{"compound": "tetragonal yttrium oxide chloride", "space_group": "#129", "system": "(100) surface, 3.9 Å slab", "method": "DFT-LDA", "computed direct band gap [eV]": 4.963}
{"compound": "zirconium titanate", "space_group": "#119", "method": "evGW@r2SCAN", "computed direct band gap [eV]": 5.167, "measured": "ZrTiO4 (alloy, Pbcn): band gap = 3.65 eV (diffuse reflectance at room temperature)"}
{"compound": "Ba₂SnTe₃", "space_group": "#15", "system": "4.5 GPa", "method": "DSH", "computed direct band gap [eV]": 2.075}
{"compound": "K₂CdGe", "space_group": "#63", "method": "HSE06 hybrid DFT", "computed direct band gap [eV]": 0.731}
{"compound": "RaPbSeO6", "space_group": "P312", "system": "on the lattice of RaPbTeO6", "method": "HSE06 hybrid DFT", "computed direct band gap [eV]": 2.431}
{"compound": "In₃Ga₂As₅", "space_group": "#160", "method": "HSE06 hybrid DFT", "computed direct band gap [eV]": 0.423}
{"compound": "cubic potassium cadmium trifluoride", "space_group": "#221", "method": "HSE06 hybrid DFT", "computed direct band gap [eV]": 6.833}
{"compound": "Be₂Si₂PAs₃", "space_group": "#5", "method": "HSE06 hybrid DFT", "computed direct band gap [eV]": 1.685, "median optical transition energy [eV]": 5.594}
{"compound": "orthorhombic AGS", "system": "(010) surface, 7.9 Å slab", "method": "DFT-LDA", "computed direct band gap [eV]": 1.601, "measured": "AgGaS2 (Pna21): band gap = 2.7 eV (nanostructure, 295 K, optical absorption)"}
{"compound": "Y₂InGa₂N₅", "space_group": "#107", "method": "HSE06 hybrid DFT", "computed direct band gap [eV]": 1.470}
{"compound": "ScBi₃Sb₂Te₉", "space_group": "#156", "method": "PBE0", "computed direct band gap [eV]": 1.183}
{"compound": "ThCr2Si2-type BaZn₂P₂", "method": "MS1", "computed direct band gap [eV]": 0.684}